First-principles data

When Na<sub>5</sub>NpO<sub>6</sub> (C2/m, no. 12) is calculated with r²SCAN, the constant-volume heat capacity at 50 K is 37 J/(mol K), the constant-volume heat capacity at 100 K is 113 J/(mol K), the constant-volume heat capacity at 200 K is 209 J/(mol K), the constant-volume heat capacity at 298 K is 250 J/(mol K), the constant-volume heat capacity at 600 K is 284 J/(mol K) and the constant-volume heat capacity at 1000 K is 294 J/(mol K).
We ran r²SCAN on NaPO<sub>3</sub>NH<sub>3</sub> (P6<sub>3</sub>, no. 173) and found that its constant-volume heat capacity at 50 K is 16.2 J/(mol K), its constant-volume heat capacity at 100 K is 48.6 J/(mol K), its constant-volume heat capacity at 200 K is 88.2 J/(mol K), its constant-volume heat capacity at 298 K is 113.4 J/(mol K), its constant-volume heat capacity at 600 K is 158.4 J/(mol K) and its constant-volume heat capacity at 1000 K is 186.3 J/(mol K).
We ran r²SCAN on KEuPdO<sub>3</sub> (C2/m, no. 12) and found that its constant-volume heat capacity at 50 K is 29.4 J/(mol K), its constant-volume heat capacity at 100 K is 70.8 J/(mol K), its constant-volume heat capacity at 200 K is 111.6 J/(mol K), its constant-volume heat capacity at 298 K is 128.4 J/(mol K), its constant-volume heat capacity at 600 K is 143.4 J/(mol K) and its constant-volume heat capacity at 1000 K is 147.0 J/(mol K).
When LaAlSe<sub>2</sub> (Pm, no. 6) is calculated with r²SCAN, the constant-volume heat capacity at 50 K is 33.6 J/(mol K), the constant-volume heat capacity at 100 K is 67.2 J/(mol K), the constant-volume heat capacity at 200 K is 88.8 J/(mol K), the constant-volume heat capacity at 298 K is 94.4 J/(mol K), the constant-volume heat capacity at 600 K is 98.4 J/(mol K) and the constant-volume heat capacity at 1000 K is 99.2 J/(mol K).
We ran r²SCAN on KPH<sub>2</sub>S<sub>2</sub> (C2/c, no. 15) and found that its constant-volume heat capacity at 50 K is 43.8 J/(mol K), its constant-volume heat capacity at 100 K is 67.2 J/(mol K), its constant-volume heat capacity at 200 K is 85.8 J/(mol K), its constant-volume heat capacity at 298 K is 99.6 J/(mol K), its constant-volume heat capacity at 600 K is 121.8 J/(mol K) and its constant-volume heat capacity at 1000 K is 134.4 J/(mol K).
When CaYSe2F (P4/nmm) is calculated with r²SCAN, the constant-volume heat capacity at 50 K is 38.0 J/(mol K), the constant-volume heat capacity at 100 K is 79.5 J/(mol K), the constant-volume heat capacity at 200 K is 109.0 J/(mol K), the constant-volume heat capacity at 298 K is 117.0 J/(mol K), the constant-volume heat capacity at 600 K is 122.5 J/(mol K) and the constant-volume heat capacity at 1000 K is 124.0 J/(mol K).
We ran r2SCAN+rVV10 on BaCdSbF (P4/nmm, no. 129) and found that its constant-volume heat capacity at 50 K is 45.2 J/(mol K), its constant-volume heat capacity at 100 K is 75.6 J/(mol K), its constant-volume heat capacity at 200 K is 92.0 J/(mol K), its constant-volume heat capacity at 298 K is 96.0 J/(mol K), its constant-volume heat capacity at 600 K is 98.8 J/(mol K) and its constant-volume heat capacity at 1000 K is 99.6 J/(mol K).
We ran r²SCAN on Ca<sub>2</sub>Si<sub>9</sub>B<sub>36</sub>C (Cm, no. 8) and found that its constant-volume heat capacity at 50 K is 19 J/(mol K), its constant-volume heat capacity at 100 K is 120 J/(mol K), its constant-volume heat capacity at 200 K is 394 J/(mol K), its constant-volume heat capacity at 298 K is 638 J/(mol K), its constant-volume heat capacity at 600 K is 994 J/(mol K) and its constant-volume heat capacity at 1000 K is 1118 J/(mol K).
We ran r²SCAN on Ba<sub>2</sub>YTaO<sub>6</sub> (I4/m, no. 87) and found that its constant-volume heat capacity at 50 K is 54 J/(mol K), its constant-volume heat capacity at 100 K is 114 J/(mol K), its constant-volume heat capacity at 200 K is 178 J/(mol K), its constant-volume heat capacity at 298 K is 208 J/(mol K), its constant-volume heat capacity at 600 K is 237 J/(mol K) and its constant-volume heat capacity at 1000 K is 245 J/(mol K).
We ran r²SCAN on BaFe2OS2 (Pmmn) and found that its constant-volume heat capacity at 50 K is 37.8 J/(mol K), its constant-volume heat capacity at 100 K is 79.8 J/(mol K), its constant-volume heat capacity at 200 K is 119.4 J/(mol K), its constant-volume heat capacity at 298 K is 133.8 J/(mol K), its constant-volume heat capacity at 600 K is 145.2 J/(mol K) and its constant-volume heat capacity at 1000 K is 148.2 J/(mol K).
When Ba<sub>4</sub>HfO<sub>6</sub> (R-3c, no. 167) is calculated with r²SCAN, the constant-volume heat capacity at 50 K is 73 J/(mol K), the constant-volume heat capacity at 100 K is 141 J/(mol K), the constant-volume heat capacity at 200 K is 213 J/(mol K), the constant-volume heat capacity at 298 K is 242 J/(mol K), the constant-volume heat capacity at 600 K is 265 J/(mol K) and the constant-volume heat capacity at 1000 K is 271 J/(mol K).
When ekanite (Ca<sub>2</sub>ThSi<sub>8</sub>O<sub>20</sub>) is calculated with r²SCAN, the constant-volume heat capacity at 50 K is 81 J/(mol K), the constant-volume heat capacity at 100 K is 198 J/(mol K), the constant-volume heat capacity at 200 K is 384 J/(mol K), the constant-volume heat capacity at 298 K is 499 J/(mol K), the constant-volume heat capacity at 600 K is 663 J/(mol K) and the constant-volume heat capacity at 1000 K is 728 J/(mol K).
When CoPdO<sub>2</sub> delafossite is calculated with r2SCAN+U, the constant-volume heat capacity at 50 K is 7.6 J/(mol K), the constant-volume heat capacity at 100 K is 24.0 J/(mol K), the constant-volume heat capacity at 200 K is 51.2 J/(mol K), the constant-volume heat capacity at 298 K is 69.2 J/(mol K), the constant-volume heat capacity at 600 K is 90.0 J/(mol K) and the constant-volume heat capacity at 1000 K is 96.0 J/(mol K).
We ran r²SCAN on CuSc<sub>5</sub>Se<sub>8</sub> (F-43m, no. 216) and found that its constant-volume heat capacity at 50 K is 111 J/(mol K), its constant-volume heat capacity at 100 K is 228 J/(mol K), its constant-volume heat capacity at 200 K is 308 J/(mol K), its constant-volume heat capacity at 298 K is 329 J/(mol K), its constant-volume heat capacity at 600 K is 344 J/(mol K) and its constant-volume heat capacity at 1000 K is 347 J/(mol K).
When stillwellite-type BaBPO<sub>5</sub> is calculated with r²SCAN, the constant-volume heat capacity at 50 K is 24.8 J/(mol K), the constant-volume heat capacity at 100 K is 53.6 J/(mol K), the constant-volume heat capacity at 200 K is 93.6 J/(mol K), the constant-volume heat capacity at 298 K is 122.4 J/(mol K), the constant-volume heat capacity at 600 K is 168.0 J/(mol K) and the constant-volume heat capacity at 1000 K is 186.4 J/(mol K).
We ran r²SCAN on LaPO<sub>4</sub> (Cmcm, no. 63) and found that its constant-volume heat capacity at 50 K is 19.8 J/(mol K), its constant-volume heat capacity at 100 K is 48.6 J/(mol K), its constant-volume heat capacity at 200 K is 82.2 J/(mol K), its constant-volume heat capacity at 298 K is 102.0 J/(mol K), its constant-volume heat capacity at 600 K is 130.8 J/(mol K) and its constant-volume heat capacity at 1000 K is 142.2 J/(mol K). Experiment gives LaPO4 (P21/c) a heat capacity of 101.3 J/(mol K) (298 K, calorimetry).
When Cs2NaGaF6 (R-3m) is calculated with r²SCAN, the constant-volume heat capacity at 50 K is 68 J/(mol K), the constant-volume heat capacity at 100 K is 131 J/(mol K), the constant-volume heat capacity at 200 K is 197 J/(mol K), the constant-volume heat capacity at 298 K is 221 J/(mol K), the constant-volume heat capacity at 600 K is 242 J/(mol K) and the constant-volume heat capacity at 1000 K is 247 J/(mol K).
We ran r²SCAN on SrCa<sub>3</sub>Ti<sub>4</sub>O<sub>12</sub> (Pm, no. 6) and found that its constant-volume heat capacity at 50 K is 50 J/(mol K), its constant-volume heat capacity at 100 K is 160 J/(mol K), its constant-volume heat capacity at 200 K is 316 J/(mol K), its constant-volume heat capacity at 298 K is 392 J/(mol K), its constant-volume heat capacity at 600 K is 466 J/(mol K) and its constant-volume heat capacity at 1000 K is 486 J/(mol K).
We ran r²SCAN on pyrite-type ZnS<sub>2</sub> and found that its constant-volume heat capacity at 50 K is 17.1 J/(mol K), its constant-volume heat capacity at 100 K is 40.2 J/(mol K), its constant-volume heat capacity at 200 K is 60.3 J/(mol K), its constant-volume heat capacity at 298 K is 67.2 J/(mol K), its constant-volume heat capacity at 600 K is 72.6 J/(mol K) and its constant-volume heat capacity at 1000 K is 74.1 J/(mol K).
When CuInTeS (I2<sub>1</sub>2<sub>1</sub>2<sub>1</sub>, no. 24) is calculated with r2SCAN+rVV10, the constant-volume heat capacity at 50 K is 38.8 J/(mol K), the constant-volume heat capacity at 100 K is 68.0 J/(mol K), the constant-volume heat capacity at 200 K is 88.8 J/(mol K), the constant-volume heat capacity at 298 K is 94.4 J/(mol K), the constant-volume heat capacity at 600 K is 98.4 J/(mol K) and the constant-volume heat capacity at 1000 K is 99.2 J/(mol K).
When Ba<sub>3</sub>Sn<sub>2</sub>S<sub>7</sub> (P2<sub>1</sub>/c, no. 14) is calculated with r2SCAN+rVV10, the constant-volume heat capacity at 50 K is 112 J/(mol K), the constant-volume heat capacity at 100 K is 193 J/(mol K), the constant-volume heat capacity at 200 K is 258 J/(mol K), the constant-volume heat capacity at 298 K is 278 J/(mol K), the constant-volume heat capacity at 600 K is 294 J/(mol K) and the constant-volume heat capacity at 1000 K is 298 J/(mol K).
When Ba<sub>2</sub>CoF<sub>6</sub> (P-1, no. 2) is calculated with r2SCAN+U, the constant-volume heat capacity at 50 K is 54.0 J/(mol K), the constant-volume heat capacity at 100 K is 120.6 J/(mol K), the constant-volume heat capacity at 200 K is 181.8 J/(mol K), the constant-volume heat capacity at 298 K is 202.5 J/(mol K), the constant-volume heat capacity at 600 K is 218.7 J/(mol K) and the constant-volume heat capacity at 1000 K is 222.3 J/(mol K).
We ran r²SCAN on luzonite-type InGa<sub>3</sub>N<sub>4</sub> and found that its constant-volume heat capacity at 50 K is 20.0 J/(mol K), its constant-volume heat capacity at 100 K is 57.6 J/(mol K), its constant-volume heat capacity at 200 K is 110.4 J/(mol K), its constant-volume heat capacity at 298 K is 144.8 J/(mol K), its constant-volume heat capacity at 600 K is 182.4 J/(mol K) and its constant-volume heat capacity at 1000 K is 192.8 J/(mol K).
When MnGaCr<sub>4</sub>S<sub>8</sub> (F-43m, no. 216) is calculated with r²SCAN, the constant-volume heat capacity at 50 K is 48 J/(mol K), the constant-volume heat capacity at 100 K is 153 J/(mol K), the constant-volume heat capacity at 200 K is 270 J/(mol K), the constant-volume heat capacity at 298 K is 309 J/(mol K), the constant-volume heat capacity at 600 K is 339 J/(mol K) and the constant-volume heat capacity at 1000 K is 346 J/(mol K).
When Cs<sub>2</sub>NaCo(CN)<sub>6</sub> (P2<sub>1</sub>/c, no. 14) is calculated with r²SCAN, the constant-volume heat capacity at 50 K is 102 J/(mol K), the constant-volume heat capacity at 100 K is 170 J/(mol K), the constant-volume heat capacity at 200 K is 253 J/(mol K), the constant-volume heat capacity at 298 K is 294 J/(mol K), the constant-volume heat capacity at 600 K is 341 J/(mol K) and the constant-volume heat capacity at 1000 K is 366 J/(mol K).
When Sr4RuO6 (R-3c) is calculated with r²SCAN, the constant-volume heat capacity at 50 K is 44 J/(mol K), the constant-volume heat capacity at 100 K is 113 J/(mol K), the constant-volume heat capacity at 200 K is 197 J/(mol K), the constant-volume heat capacity at 298 K is 232 J/(mol K), the constant-volume heat capacity at 600 K is 262 J/(mol K) and the constant-volume heat capacity at 1000 K is 270 J/(mol K).
We ran r²SCAN on AuGaO2 (R-3m) and found that its constant-volume heat capacity at 50 K is 18.0 J/(mol K), its constant-volume heat capacity at 100 K is 36.8 J/(mol K), its constant-volume heat capacity at 200 K is 64.4 J/(mol K), its constant-volume heat capacity at 298 K is 79.2 J/(mol K), its constant-volume heat capacity at 600 K is 93.6 J/(mol K) and its constant-volume heat capacity at 1000 K is 97.6 J/(mol K).
When CoMn(PO<sub>4</sub>)<sub>2</sub> (P2<sub>1</sub>/m, no. 11) is calculated with r2SCAN+U, the constant-volume heat capacity at 50 K is 20 J/(mol K), the constant-volume heat capacity at 100 K is 71 J/(mol K), the constant-volume heat capacity at 200 K is 148 J/(mol K), the constant-volume heat capacity at 298 K is 194 J/(mol K), the constant-volume heat capacity at 600 K is 259 J/(mol K) and the constant-volume heat capacity at 1000 K is 283 J/(mol K).
When TiRuRhAl (F-43m) is calculated with r²SCAN, the constant-volume heat capacity at 50 K is 10.8 J/(mol K), the constant-volume heat capacity at 100 K is 43.6 J/(mol K), the constant-volume heat capacity at 200 K is 78.0 J/(mol K), the constant-volume heat capacity at 298 K is 88.8 J/(mol K), the constant-volume heat capacity at 600 K is 96.8 J/(mol K) and the constant-volume heat capacity at 1000 K is 98.8 J/(mol K).
When Ga2Se2S (I41md) is calculated with r2SCAN+rVV10, the constant-volume heat capacity at 50 K is 40.0 J/(mol K), the constant-volume heat capacity at 100 K is 75.5 J/(mol K), the constant-volume heat capacity at 200 K is 106.0 J/(mol K), the constant-volume heat capacity at 298 K is 115.5 J/(mol K), the constant-volume heat capacity at 600 K is 122.0 J/(mol K) and the constant-volume heat capacity at 1000 K is 124.0 J/(mol K).
When Pr2SiO4Te (Pbcm) is calculated with r²SCAN, the constant-volume heat capacity at 50 K is 37.6 J/(mol K), the constant-volume heat capacity at 100 K is 80.8 J/(mol K), the constant-volume heat capacity at 200 K is 128.0 J/(mol K), the constant-volume heat capacity at 298 K is 153.6 J/(mol K), the constant-volume heat capacity at 600 K is 183.2 J/(mol K) and the constant-volume heat capacity at 1000 K is 193.6 J/(mol K).
We ran r²SCAN on LaRuSi<sub>2</sub> (P2<sub>1</sub>/m, no. 11) and found that its constant-volume heat capacity at 50 K is 20.0 J/(mol K), its constant-volume heat capacity at 100 K is 50.4 J/(mol K), its constant-volume heat capacity at 200 K is 80.0 J/(mol K), its constant-volume heat capacity at 298 K is 89.6 J/(mol K), its constant-volume heat capacity at 600 K is 97.2 J/(mol K) and its constant-volume heat capacity at 1000 K is 98.8 J/(mol K).